Computed values

compound  space group  case  theory  remark  result  experiment
tetragonal MgPd9Cu2  P4/mmm  -  r2SCAN meta-GGA  -  interband contribution to ε_2 at 3 eV 9.7; interband contribution to ε_2 at 5 eV 5.7  -
tetragonal Fe2CrCSn  P4/mmm  uniaxial [001] strain of +3%, laterally clamped  r2SCAN meta-GGA  -  electronic DOS in a window of about ±0.2 eV centered on the Fermi energy 0.679 states/eV per atom; spin polarization ratio near the Fermi energy -9.75 %; maximum local spin moment 2.525 μ_B; E(ε) − E(0) 7.799 meV/atom; uniaxial stress σ (positive in tension) 5.809 GPa  -
tetragonal ZrPt5Al  P4/mmm  -  r2SCAN meta-GGA  -  Drude plasma energy ħΩ_p 4.35 eV; rms Fermi velocity ⟨v_F²⟩^(1/2) 6.80 ×10⁵ m/s; resistivity–mean free path product (ρλ) 19.5 ×10⁻¹⁶ Ω m²; lowest free-carrier plasma energy 2.94 eV; maximum Drude plasma frequency 4.90 eV; electrical resistivity times electron mean free path (ρ·λ) for transport along the best axis 15.4 ×10⁻¹⁶ Ω m²  -
monoclinic Co3PdNi4  C2/m  -  PBEsol+DMFT  -  maximum dynamically screened moment of a d shell in the paramagnetic state 1.297 μ_B; maximum instantaneous local moment of a d shell 1.763 μ_B; mass enhancement m*/m 2.769  -
trigonal CsLiZrF6  P-31c  -  DFT (PBEsol)  -  E_form -3.43 eV atom⁻¹  -
BaTi0.476Sn0.524O3  Pm-3m  random alloy  r2SCAN meta-GGA  -  average titanium–oxygen nearest-neighbour (NN) separation 2.00 Å; average tin–oxygen nearest-neighbour (NN) separation 2.07 Å  -
hexagonal HfB2  -  -  r2SCAN+rVV10, from the Fermi surface  -  ⟨ω_p⟩ 4.73 eV  -
orthorhombic Sc2Zn3In3  Pmmm  -  r2SCAN meta-GGA  -  (ρλ)_max (worst transport axis) 15.4 ×10⁻¹⁶ Ω m²  -
rhombohedral ZnPS3  R-3  -  GW (G₀W₀@r2SCAN)  -  theoretical electronic band gap 3.59 eV  ZnPS3 (C2/m): band gap = 3.5 eV
hexagonal SrAlSi  P6_3/mmc  -  r2SCAN meta-GGA  -  E_form -0.46 eV atom⁻¹  -
Ruddlesden–Popper Sr3V2O7  I4/mmm  V 2p3/2 core level  r2SCAN+U  -  binding energy relative to the valence band maximum 515.74 eV  -
L12 Fe3Al  -  -  PET-OMat-S (machine-learned potential)  -  volume 12.2 Å³/atom  -
triclinic Sr4PdIr2O9  P1  -  r2SCAN shifted to the HSE06 gap  -  zero-frequency electronic refractive index 2.37; clamped-ion dielectric permittivity ε(∞) 5.61; optical constant n at 589 nm 2.54; Δn(λ → ∞) 0.576; birefringence at 589 nm 0.987; lowest photon energy with direct absorption coefficient α_dir ≥ 1 μm⁻¹ 1.67 eV  -
NbBe2  Fd-3m  -  r2SCAN meta-GGA  -  interband contribution to ε_2 at 0.5 eV 90; interband contribution to ε_2 at 0.75 eV 76; interband contribution to ε_2 at 1 eV 90; interband contribution to ε_2 at 1.25 eV 32; interband contribution to ε_2 at 1.5 eV 31; interband contribution to ε_2 at 2 eV 16  -
triclinic C10H8CoN6O4S2  P-1  -  r2SCAN+rVV10  -  E_form -0.01 eV atom⁻¹  -
monoclinic RbBePaSe4  P2_1/m  -  r2SCAN+rVV10  -  distance to the convex hull 29 meV/atom; atomization energy per atom 4.58 eV atom⁻¹; crystallographic density D_x 5.77 g/cm3; heat of formation with spin-orbit effects included -1.391 eV atom⁻¹  -
cubic Pt2AgSn  Fm-3m  -  r2SCAN meta-GGA  -  Pt 5d projected DOS at the Fermi level (states/eV per Pt atom) 0.33; Ag 4d projected DOS at the Fermi level (states/eV per Ag atom) 0.070; Sn 5s projected DOS at the Fermi level (states/eV per Sn atom) 0.085; Sn 5p projected DOS at the Fermi level (states/eV per Sn atom) 0.37  -
trigonal Ga4Al4TeSe7  P3m1  uniaxial [11-20] strain of +2%, laterally clamped  r2SCAN+D3(BJ)  without LO-TO splitting  ω_max(Γ) 454 cm^-1  -
orthorhombic Ag2SnSe2S  Cmc2_1  -  r2SCAN+rVV10  -  bandgap pressure coefficient α_P 7.9 meV/GPa; theoretical band gap volume deformation potential -0.37 eV; theoretical direct band gap deformation potential ∂E_g,dir/∂ln V -1.82 eV; modulus of hydrostatic compression 46.1 GPa  -
triclinic Cd2GeSe4  P1  -  MACE-MPA-0 (machine-learned potential)  -  E_form -0.41 eV atom⁻¹  -
ErRe2  P63/mmc  -  r2SCAN meta-GGA  -  CIELAB lightness L* 83; a* (CIELAB colour) 2; colour coordinate b* 5  -
monoclinic CdMg2Zn2S2Te3  Cm  -  WC  doubtful: it includes the strain energy of another functional's geometry  energy of mixing ΔE_mix (reference states: CdZn4S2Te3 and CdMg4S2Te3, both in space group Cm) 28.77 meV/atom  -
monoclinic Pt3In2Ga2  C2/m  -  r2SCAN meta-GGA  -  (ρλ)_max (worst transport axis) 23.4 ×10⁻¹⁶ Ω m²  -
cubic K6NiCl8  Fm-3m  -  HSE06 hybrid DFT  -  theoretical min. direct gap 5.05 eV  -